{"compound": "BiH3", "space_group": "#221", "method": "MS2", "remark": "doubtful: it includes the strain energy of another functional's geometry", "formation energy [eV/atom]": 0.49}
{"compound": "Lu2S3", "space_group": "Pnma", "experiment": "Lu2S3 (rhombohedral, R-3c): density 6.26 g/cm³ (298 K)", "method": "HSE", "calculated least direct gap [eV]": 1.51, "density [g/cm³]": 7.24, "energy above competing phases [meV/atom]": 55}
{"compound": "Ru2CuNi", "space_group": "#156", "method": "DFT-LDA", "volume [Å³/atom]": 12.1}
{"compound": "BaCu2CdF8", "space_group": "#97", "method": "r²SCAN", "calculated band gap [eV]": 2.48}
{"compound": "Bi2HgSe2Cl4", "space_group": "Pnnm", "method": "GGA-PBEsol", "net magnetic moment [μB/atom]": 0.00}
{"compound": "AlB2-type titanium diboride", "experiment": "volume 8.55 Å³/atom (diffraction)", "method": "GGA-PBE", "volume [Å³/atom]": 8.6}
{"compound": "InSI (indium sulfide iodide)", "space_group": "#59", "method": "DD-RSH-CAM with spin-orbit coupling", "calculated band gap [eV]": 2.64}
{"compound": "BaSm2Te4", "space_group": "#62", "method": "r²SCAN+rVV10", "bulk modulus [GPa]": 41}